According to r2SCAN+rVV10, intermetallic Ba6Pd2Cu (C2/m) has a cell volume per atom of 44.7 Å³ per atom.
At the PBEsol+U level, FeHfF6 (Immm) shows an ε_s of 6.1.
According to PBEsol, wurtzite InAs (P63mc) has a cell volume per atom of 28.3 Å³ per atom. Measurements on InAs (F-43m) find a volume of 27.79 Å³/atom (diffraction).
At the r²SCAN level, copper zinc antimonide (CuZnSb2) (Amm2) shows a color coordinate L* of 83, a redness (a*) of -1, a yellowness (b*) of 10 and a chroma C* of 10.
At the r2SCAN+U level, nickel iron oxide (Ni4FeO5) (I4/m) shows a magnetic energy difference ΔE = E_other − E_FM (lowest-energy other order) of -103 meV per magnetic atom.
According to r²SCAN, intermetallic Fe3Co4 (I4/mmm) has a cell volume per atom of 11.3 Å³ per atom.
According to r²SCAN, intermetallic BaAuZn2Al (Imm2) has an absolute value of the nuclear quadrupole coupling constant of aluminum of 3.42 MHz and a highest nuclear quadrupole resonance frequency of aluminum of 1.02 MHz.
According to r2SCAN+rVV10, non-crystalline TiO2-Nb2O5-Ta2O5 (molar ratio 67.5:23.2:9.3) (remark: a learned potential made the glass; this method failed its lab check; its conductivities tend to be low) has an Allen-Feldman thermal conductivity at 600 K of 1.06 W/mK.
According to r²SCAN, Ca5Nb4O15 (P-3c1) has a formation enthalpy of -3.21 eV/atom.
According to r²SCAN, gold vanadium sulfide (AuVS2) (P63/mmc) has a theoretical bandgap of 0.19 eV.
At the r²SCAN level, intermetallic SrAu4Bi (F-43m) shows an elastic stiffness C11 of 123 GPa, an elastic stiffness C12 of 78.7 GPa and an elastic stiffness C44 of 27.1 GPa.
According to r2SCAN+U+rVV10, V6O5F19 (P1) has a rigidity modulus of 25.6 GPa, a Young's modulus of elasticity of 59.9 GPa, a Poisson ratio of 0.17, a theoretical density of 3.48 g/cm³, a modulus of hydrostatic compression of 25.4 GPa and a universal anisotropy of 1.3.